{"compound": "BaNiZn3", "space_group": "Pm-3m", "method": "r²SCAN", "Ni–Zn nearest-neighbor distance [angstrom]": 2.36, "Ba–Zn nearest-neighbor distance [angstrom]": 3.34}
{"compound": "AgPb2PuO6", "space_group": "R3", "method": "r²SCAN", "heat of formation [eV per atom]": -1.59}
{"compound": "Ag2GeS3", "space_group": "P21/c", "system": "(001) surface", "method": "r²SCAN", "surface IP [eV]": 5.73}
{"compound": "PrTbYb2S6", "space_group": "P21/m", "method": "r2SCAN+rVV10", "Pr 5d partial density of states at the Fermi level per eV per Pr atom": 0.030, "Tb 5d partial density of states at the Fermi level per eV per Tb atom": 0.025, "Yb 5d partial density of states at the Fermi level per eV per Yb atom": 0.026, "Yb 4f partial density of states at the Fermi level per eV per Yb atom": 1.81, "S 3p partial density of states at the Fermi level per eV per S atom": 0.18}
{"compound": "Heusler Ni2MnSb", "space_group": "Fm-3m", "system": "(100) surface, ending in half a plane of Ni over MnSb", "method": "r²SCAN", "on-site magnetic moment μ of the outermost Mn atoms [μ_B]": 3.82}
{"compound": "Na5PuS5", "space_group": "C2/m", "method": "r²SCAN", "6d orbital population per Pu atom (occupied states)": 2.7, "5f orbital population per Pu atom (occupied states)": 5.0, "occupied Pu 5f band centre relative to the VBM [eV]": -1.30, "3p orbital population per S atom (occupied states)": 4.9, "occupied S 3p band centre relative to the VBM [eV]": -1.28}
{"compound": "MnPd3Cu", "space_group": "C2/c", "method": "r²SCAN", "density of states at the Fermi level [per eV per atom]": 0.35}
{"compound": "Fe5Co3PtNi", "space_group": "P4mm", "method": "HSE06", "density of electronic states g(E) within roughly 0.2 eV on either side of the Fermi level [states/eV per atom]": 0.219, "spin polarization P close to the Fermi level [%]": -5.73, "highest spin magnetic moment among all atomic sites [μ_B]": 3.475}
{"compound": "calcium zirconium phosphate", "space_group": "R-3", "system": "free holes", "method": "HSE06 + spin-orbit coupling", "remark": "The holes are so heavy that they may hop rather than move in bands, which the calculation assumes", "Seebeck coefficient at 900 K and a carrier concentration of 1e+18 cm⁻³ [μV K⁻¹]": 810, "Seebeck coefficient at 900 K and a carrier concentration of 1e+19 cm⁻³ [μV K⁻¹]": 612, "Seebeck coefficient at 900 K and a carrier concentration of 1e+20 cm⁻³ [μV K⁻¹]": 414, "Seebeck coefficient at 900 K and a carrier concentration of 1e+21 cm⁻³ [μV K⁻¹]": 218}
{"compound": "ScFe2Ge2", "space_group": "Pbcm", "method": "r2SCAN + spin-orbit coupling", "Sc orbital moment for magnetization along the c axis [μ_B]": 0.000, "orbital moment μL of Sc for spins parallel to the a axis [μ_B]": -0.005}
{"compound": "BaAg2ZnF8", "space_group": "P-1", "method": "r²SCAN", "constant-volume specific heat capacity at 298 K [J/g·K]": 0.469}
{"compound": "Y4AgIn", "space_group": "P4/mmm", "method": "r²SCAN", "worst-axis ρ0λ [×10⁻¹⁶ Ω m²]": 37.3, "spin polarisation of the current [%]": -5}
{"compound": "TiPdGe", "space_group": "P-62m", "method": "r²SCAN", "Pd–Ge nearest-neighbor distance [angstrom]": 2.48, "Ti–Ge nearest-neighbor distance [angstrom]": 2.72}
{"compound": "PaTe3", "space_group": "P21/m", "system": "spin-orbit: if heavy", "method": "Eliashberg theory (on r2SCAN's linear response, with PBEsol's spin-orbit correction)", "isotropic Migdal–Eliashberg critical temperature [K]": 0.0, "anisotropic Migdal–Eliashberg critical temperature Tc (r²SCAN, SOC-corrected where applicable) [K]": 0.0, "electron-phonon coupling constant λ": 0.20, "ω_log (r2SCAN, with any SOC correction) [meV]": 10.0, "Sommerfeld constant from r2SCAN with any spin-orbit coupling correction included [mJ/(mol K²)]": 10.60, "λ⟨ω²⟩ (r2SCAN, with any SOC correction) [meV²]": 26}
{"compound": "Ta2Co", "space_group": "I4/mcm", "system": "-1.6% uniaxial strain along [001]", "method": "PET-OMAD-S (machine-learned potential)", "volume per atom [Å^3/atom]": 15.0, "lab value": "unstrained Ta2Co (I4/mcm): volume 15.49 Å³/atom (diffraction)"}
{"compound": "CuAgO3", "space_group": "C2", "system": "1 + 1 superlattice", "method": "r²SCAN", "volume per atom [Å^3/atom]": 11.2}
{"compound": "C14H22Cd2N6O12", "space_group": "P-1", "method": "r2SCAN+rVV10", "4d orbital population per Cd atom (occupied states)": 10, "occupied Cd 4d band centre relative to the VBM [eV]": -6.20, "2p orbital population per C atom (occupied states)": 2.7, "occupied C 2p band centre relative to the VBM [eV]": -4.87, "2p orbital population per O atom (occupied states)": 4.7, "occupied O 2p band centre relative to the VBM [eV]": -3.46}
{"compound": "CsH2", "space_group": "C2/m", "method": "r2SCAN shifted to the HSE06 gap", "n(589 nm) at 25° from c": 1.65, "refractive index nb at 589 nm": 1.65, "refractive index at 589 nm for light polarized at 28° to a": 1.71}
{"compound": "CoPdBe", "space_group": "I4mm", "system": "double counting: fixed, bands: r2scan, kelvin: 600", "method": "r2SCAN+DMFT at 600 K with a fixed double counting", "magnetic-ion PDOS normalized to the total DOS at the poorer DMFT gap edge (0 when the gap is absent or determined by a wide band) [%]": 0.00}
{"compound": "Ca2La3N4", "space_group": "C2/m", "method": "r²SCAN", "C44 [GPa]": 45.8, "C55 [GPa]": 42.7, "C66 [GPa]": 47.6, "C15 [GPa]": 3.1, "C25 [GPa]": -2.1, "C35 [GPa]": -13.9}
{"compound": "NiPdS3", "space_group": "P-1", "method": "r2SCAN+rVV10", "magnetization M [μB per atom]": 0.00}
{"compound": "BP", "space_group": "P63mc", "method": "r2SCAN, harmonic", "r2SCAN-calculated lowest optical vibrational frequency at Γ (minus sign for imaginary modes) [cm-1]": 87, "highest q = 0 phonon frequency from the analytic part of the r2SCAN dynamical matrix [cm-1]": 822, "lowest r2SCAN phonon frequency at zone-boundary points q = G/2 (negative if imaginary) [cm-1]": 46, "phonon ω_min (r2SCAN, negative if imaginary, else 0) [cm-1]": 0, "maximum phonon frequency (r2SCAN) [cm-1]": 822, "average phonon frequency ⟨ω⟩ calculated with r2SCAN [cm-1]": 551, "lab value": "BP (zinc blende, F-43m): highest zone-centre phonon 794 cm⁻¹ (300 K, Raman scattering)"}
{"compound": "Ag4Zn5Ga", "space_group": "P4/mmm", "method": "r²SCAN", "reflectance (λ = 450 nm) [%]": 80, "reflectance (λ = 550 nm) [%]": 84, "reflectance (λ = 633 nm) [%]": 85, "reflectance (λ = 650 nm) [%]": 85}
{"compound": "AuCrS2", "space_group": "R-3m", "method": "HSE06", "theoretical minimum direct band gap [eV]": 2.53, "bandgap calculated with spin–orbit coupling (SOC) [eV]": 1.68}
{"compound": "ScPt3 on In2AsP(001)", "method": "r2SCAN with HSE06 band edges", "remark": "this method failed its lab check", "φBn [eV]": -0.04, "φBp [eV]": 0.79}
{"compound": "C13H6Te12", "space_group": "P-1", "method": "HSE06+D3(BJ)", "remark": "doubtful: it includes the strain energy of another functional's geometry", "heat of formation [eV per atom]": 0.62}
{"compound": "Hf4Ru5Ga", "space_group": "P4/mmm", "method": "PBEsol", "density of electronic states g(E) within roughly 0.2 eV on either side of the Fermi level [states/eV per atom]": 0.227, "Hill-averaged shear modulus GH [GPa]": 104.1, "Young's modulus (Voigt–Reuss–Hill average) [GPa]": 268.7, "elastic stiffness c11 [GPa]": 390.9, "elastic stiffness c12 [GPa]": 123.8, "elastic stiffness c13 [GPa]": 123.6}
{"compound": "NaAuSnTe2", "space_group": "P2/c", "method": "r2SCAN+rVV10", "5d orbital population per Au atom (occupied states)": 9.6, "EF-referenced center of mass of the occupied Au 5d partial DOS [eV]": -4.85, "5s orbital population per Sn atom (occupied states)": 1.8, "EF-referenced center of mass of the occupied Sn 5s partial DOS [eV]": -6.72, "5p orbital population per Sn atom (occupied states)": 2.1, "5s orbital population per Te atom (occupied states)": 1.8}
{"compound": "BaBePuN3", "space_group": "P2_1/m", "method": "r²SCAN", "m(Pu) [μ_B]": 3.04}
{"compound": "RbLuZnTe2S", "space_group": "Cmcm", "method": "r2SCAN+rVV10", "Lu NQCC (absolute value) [MHz]": 516, "highest NQR transition frequency for Lu [MHz]": 103, "EFG Vzz (Zn) [×10²¹ V/m²]": -2.50, "EFG asymmetry parameter η at the Zn site": 0.57, "Zn NQCC (absolute value) [MHz]": 7.39, "highest NQR transition frequency for Zn [MHz]": 2.10}
{"compound": "HfRu2Ge", "space_group": "P4/mmm", "method": "PBEsol", "remark": "doubtful: the k-mesh, or the interpolation on it, may be too coarse", "linear thermal expansivity normal to the c-axis at 300 K [ppm/°C]": 7.043, "linear thermal expansion coefficient parallel to the c axis at 300 K [ppm/°C]": 9.655}
{"compound": "ordered Hf0.5Zr0.5O2", "space_group": "P2_1", "system": "V_{O}, site 2a at 0.43 0.14 0.37", "method": "HSE06", "remark": "further charges may be stable", "luminescence band width at 300 K for capture of a hole by the defect with charge +1 [eV]": 0.65}